Simulation summary

AgPa2NbO8 (silver protactinium niobium oxide) (space group I-4) was studied in r2SCAN, where its conduction-band density-of-states effective mass equals 14 m₀, its effective density of states at the conduction band edge at room temperature equals 1.4e+21 cm⁻³, its energy difference between the first and second conduction bands equals 0.02 eV, its hole effective mass equals 4.4 m₀, its m_dh* equals 4.2 m₀ and its valence-band effective DOS at room temperature equals 2.1e+20 cm⁻³. Within r2SCAN+rVV10, the neutral Cd vacancy in AgCd2GaTe4 (silver cadmium gallium telluride) (space group I-42m) (in the cadmium-rich limit) is found to have an unrelaxed defect formation energy of 2.78 eV and a net magnetic moment change Δμ of 0.0 Bohr magnetons. The (010) facet of Cu4ZnAl intermetallic (space group C2/m) (thickness t = 3.5 Å) was studied in r2SCAN+D3(BJ), where its specific surface energy equals 2.03 J/m^2. Substitutional Se on the S site in boron disulfide (BS2) (space group P2_1/c) (4e site, x = 0.39, y = 0.74, z = 0.78, in the growth limit that most favours the defect) was studied in r2SCAN+rVV10 with HSE06 band edges, where its formation energy with the Fermi level at midgap equals 0.03 eV. Within r2SCAN, Al2SiSe (space group I-42d) (temp. 300 K) is found to have a frequency ω at which the normalized cumulative κ_L of 100 nm grains reaches 50% of 85 cm-1 and a frequency ω at which the normalized cumulative κ_L of 100 nm grains reaches 90% of 153 cm-1. Within SOGGA, InCu (space group P63/mmc) (at 10 GPa) is found to have a lowest zone-center optical phonon frequency (negative if imaginary) of 129.3 cm-1. Within r2SCAN, 193Ir Mössbauer spectroscopy of WIr2Pt4 intermetallic (space group C2/m) is found to have an Ir isomer shift relative to Ir metal of -0.05 mm/s. CsGaO2 (cesium gallium oxide) (space group Cmce) was studied in r2SCAN, where its c-axis hole effective mass equals 3.6 m₀, its m_h* along b equals 5.5 m₀ and its m*_h,a equals 5.8 m₀. Within HSE06, C3H3NOS2 (space group P2_1/c) is found to have a calculated electronic band gap of 3.43 eV. Pd8Pt2Te (palladium platinum telluride) (space group C2/m) was studied in r2SCAN, where its elastic stiffness C11 equals 253 GPa, its elastic stiffness C12 equals 167 GPa, its elastic stiffness C13 equals 132 GPa, its elastic stiffness C22 equals 217 GPa, its elastic stiffness C23 equals 175 GPa and its elastic stiffness C33 equals 255 GPa. Within r2SCAN+rVV10, Al2AmTe4 (aluminum americium telluride) (space group P4/nbm) is found to have a V_zz(Te) of -23.3 ×10²¹ V/m² and a η of the EFG at Te of 0.50. Within r2SCAN, YCu4Ga intermetallic (space group Cmmm) is found to have an energy liberated by reaction with solid Al of 0.71 eV per Al atom and a first-step mass gain due to Al uptake of 8.7 %. cubic SrTiO3 (110) on tetragonal Bi2O2Se (103) was studied in r2SCAN+rVV10, where its interface separation energy equals 1.18 J/m^2, its shortest interatomic distance across the interface equals 1.87 Å and its interface dipole Δ equals -0.05 eV. CuAlTeSe (space group Cc) was studied in r2SCAN, where its DOS-weighted average of E − E_VBM over occupied Te 5p states equals -3.19 eV, its Se 4p orbital occupancy per atom equals 4.7 and its DOS-weighted average of E − E_VBM over occupied Se 4p states equals -3.99 eV. Mg2Rh5CoB2 (magnesium rhodium cobalt boride) (space group P4/mbm) was studied in HSE06, where its electronic DOS in a window of about ±0.4 eV centered on the Fermi energy equals 0.253 states/eV per atom, its near-E_F spin polarization equals -5.76 % and its largest on-site spin moment equals 2.471 Bohr magnetons. cubic BeSe (110) on monoclinic Ba2TiO4 (010), coincidence cell 2 was studied in r2SCAN+rVV10, where its interface separation energy equals 0.494 J/m^2, its shortest interatomic distance across the interface equals 1.49 Å and its interface dipole Δ equals 1.43 eV. KCu3Se2 (space group C2/m) was studied in r2SCAN, where its atomic volume equals 19.6 Å^3/atom. Within r2SCAN, ordered Si2.5Ge0.5C2 (space group Imm2) (uniaxially strained by -1% along [100]) is found to have a distance from carbon to the furthest atom in its first coordination sphere of 1.952 Å and an average Poisson strain of 0.196 %. Within r2SCAN, KBaB5O9 (space group P2_1/c) is found to have an average phonon frequency of the K atoms of 133 cm-1, an average phonon frequency of the Ba atoms of 103 cm-1, an average phonon frequency of the B atoms of 892 cm-1 and an average phonon frequency of the O atoms of 556 cm-1. As measured, Sn (I41/amd) has a volume of 27.05 Å³/atom (diffraction). white tin (tin) was studied in TM, where its atomic volume equals 26.1 Å^3/atom. Within LDA+U, K3CrO8 (potassium chromium oxide) (space group I-42m) is found to have a calculated max. energy gap near E_F of 2.073 eV and a calculated energy of the lowest unoccupied state relative to the highest occupied state of 2.073 eV. Within r2SCAN, LaPtGa2Al4 (space group P4/mmm) is found to have an atomic volume of 18.9 Å^3/atom. Cd31TeSe24S8 (space group Cm) was studied in HSEsol, where its net magnetization equals 0.00 Bohr magnetons per atom. Within r2SCAN+U ΔSCF, scaled to measurement, Sr2LaAlO5 (strontium lanthanum aluminum oxide) (space group Fmmm) is found to have an estimated E_abs (Ce³⁺, lowest 4f→5d) of 2.70 eV. orthorhombic bismuth titanate (space group Aea2) was studied in r2SCAN, where its powder SHG coefficient equals 7.49 pm/V, its maximum SHG coefficient d for parallel pump and harmonic polarizations equals 16.4 pm/V and its Miller's ratio equals 0.052 pm/V. Within r2SCAN+rVV10, orthorhombic Pd3B (110) on cubic TaN (100), coincidence cell 2 is found to have an interface separation energy of 2.63 J/m^2, a shortest interatomic distance across the interface of 2.09 Å and a contact potential of 1.84 eV. Within r2SCAN+U, KFePdO4 (space group P2/m) is found to have a net magnetization of 0.00 Bohr magnetons per atom. ordered Mg0.2Zn0.8Ga (space group C2/m) was studied in r2SCAN, where its Zn 3d partial density of states at the Fermi level per eV per Zn atom equals 0.011, its Ga 4s partial density of states at the Fermi level per eV per Ga atom equals 0.069 and its Ga 4p partial density of states at the Fermi level per eV per Ga atom equals 0.27. Mn5Sn2Si (space group Cmmm) was studied in PBEsol (remark: doubtful: the average over energy may be far from the value at the Fermi level itself, and can even change the other way), where its electronic DOS in a window of about ±0.4 eV centered on the Fermi energy equals 1.036 states/eV per atom. Within r2SCAN, NaTiNbSe4 (sodium titanium niobium selenide) (space group Cm) is found to have a Bader partial charge averaged over Na sites of 0.86 e, a Bader partial charge averaged over Ti sites of 1.64 e, a Bader partial charge averaged over Nb sites of 1.61 e and a Bader partial charge averaged over Se sites of -1.03 e. Zr7Nb2N9 (zirconium niobium nitride) (space group Fm-3m) (non-spin-polarized) was studied in r2SCAN, where its ρ_calc equals 7.46 g/cm³, its crystal binding energy relative to isolated atoms equals 7.08 eV atom⁻¹ and its N(E_F) equals 0.371 per eV per atom. amorphous Si27.9Ca10.8O50.9N10.4 was studied in r2SCAN+rVV10 (remark: a learned potential made the glass), where its density d equals 2.65 g/cm³.